Computed values

DFT-PBEsol predicts that cubic KTaO3 (P = 5 GPa) has a cell volume per atom of 12 Å^3/atom. In the lab, KTaO3 (Pm-3m) at ambient pressure shows a volume of 12.69 Å³/atom (298 K, diffraction).
PBE+D3(BJ) gives Sb2AlP3 [I-4m2, tetragonal] a cell volume per atom of 25 Å^3/atom.
PBE+D3 predicts that ZnO [F-43m] has a cell volume per atom of 12 Å^3/atom. When ZnO (P63mc) is measured, the volume is 11.90 Å³/atom (293 K, diffraction).
DFT-PBEsol predicts that Hf2TiC2N [P-3m1, trigonal] has a cell volume per atom of 11 Å^3/atom.
r²SCAN+U predicts that FeSiO4 [I-4] has a cell volume per atom of 14 Å^3/atom.
DFT (LDA) gives RbC8 [P6/mmm, hexagonal] a cell volume per atom of 13 Å^3/atom.
DFT (r2SCAN) predicts that GaIn2P3 [P3m1, trigonal] has a cell volume per atom of 24 Å^3/atom.
r²SCAN+U+rVV10 predicts that NaMnO2 [C2/m] has a cell volume per atom of 11 Å^3/atom. Experiment gives NaMnO2 (Pmmn) a volume of 10.84 Å³/atom (diffraction).
SevenNet-0 (machine-learned potential) predicts that NaLaZr2O6 [Pmm2, orthorhombic] (P = 6 GPa) has a cell volume per atom of 14 Å^3/atom.
PET-MAD-S 1.6 (machine-learned potential) predicts that CaF2 [Fm-3m] (-1% biaxial strain in the (001) plane) has a cell volume per atom of 13 Å^3/atom. Experiment gives unstrained CaF2 (Fm-3m) a volume of 13.59 Å³/atom (diffraction).
DFT (r2SCAN) gives KAg2P4 [I4/mmm, tetragonal] a cell volume per atom of 22 Å^3/atom.
DFT-PBE gives CuCr2O7 [C2/c, monoclinic] a cell volume per atom of 21 Å^3/atom.
DFT (r2SCAN) gives rock-salt SrS [Fm-3m, cubic] (P = 4 GPa) a cell volume per atom of 26 Å^3/atom. In the lab, SrS (Fm-3m) at ambient pressure shows a volume of 27.14 Å³/atom (diffraction).
r²SCAN+rVV10 gives Cs2PdI2Br4 [I4/mmm] a cell volume per atom of 35 Å^3/atom. In the lab, it shows a volume of 36.38 Å³/atom (diffraction).
DFT (r2SCAN) gives VNi6Al [P4/mmm, tetragonal] a cell volume per atom of 11 Å^3/atom.
DFT (LDA) gives delta′-LiAl3 a cell volume per atom of 16 Å^3/atom.
r²SCAN+rVV10 gives ottemannite Sn2S3 [Pnma, orthorhombic] a cell volume per atom of 24 Å^3/atom. Measurements on it find a volume of 23.34 Å³/atom (diffraction).
r²SCAN+rVV10 gives SiHF3 [Cmc21] a cell volume per atom of 13 Å^3/atom.
HSEsol predicts that CsAg3S2 [P-3m1] has a cell volume per atom of 31 Å^3/atom. Experimentally, CsAg3S2 (C2/m) has a volume of 24.09 Å³/atom (diffraction).
DFT-PBEsol predicts that LaAcAg2As4 [Cm] has a cell volume per atom of 23 Å^3/atom.
DFT-PBEsol gives B2 TiOs [Pm-3m] a cell volume per atom of 14 Å^3/atom. Experiment gives it a volume of 14.47 Å³/atom (diffraction).
DFT (r2SCAN) gives Ba3Ag2 [I4/mmm, tetragonal] a cell volume per atom of 40 Å^3/atom.
MACE-MPA-0 (machine-learned potential) predicts that BaIn4 [I4/mmm] has a cell volume per atom of 31 Å^3/atom.
DFT (r2SCAN) predicts that Y2S3 [R-3c] has a cell volume per atom of 25 Å^3/atom. When Y2S3 (P21/m) is measured, the volume is 23.57 Å³/atom (293 K, diffraction).
hybrid DFT (HSE06) gives YInSb2O8 [P2/c, monoclinic] a cell volume per atom of 12 Å^3/atom.
optB88-vdW gives Sc2InN3 [P-3m1, trigonal] a cell volume per atom of 12 Å^3/atom.
TPSS predicts that zinc-blende ZnSe [F-43m] has a cell volume per atom of 23 Å^3/atom. Measurements on it find a volume of 22.76 Å³/atom (diffraction).
DFT-PBE predicts that Be [P6_3/mmc, hexagonal] has a cell volume per atom of 8 Å^3/atom. In the lab, it shows a volume of 8.11 Å³/atom (diffraction).
PET-MAD-S 1.6 (machine-learned potential) gives h-ScN [P6_3/mmc, hexagonal] a cell volume per atom of 13 Å^3/atom. Experimentally, ScN (Fm-3m) has a volume of 10.94 Å³/atom (diffraction).
DFT (r2SCAN) predicts that YIrAl [Pnma, orthorhombic] has a cell volume per atom of 19 Å^3/atom.
r²SCAN+rVV10 gives SiO2 [I-42d, tetragonal] a cell volume per atom of 14 Å^3/atom. Experiment gives SiO2 (P3221) a volume of 13.03 Å³/atom (diffraction).
PET-OMat-S (machine-learned potential) predicts that Pt2Si [I4/mmm, tetragonal] (P = 6 GPa) has a cell volume per atom of 15 Å^3/atom. In experiments on Pt2Si (I4/mmm) at ambient pressure, the volume is 15.49 Å³/atom (diffraction).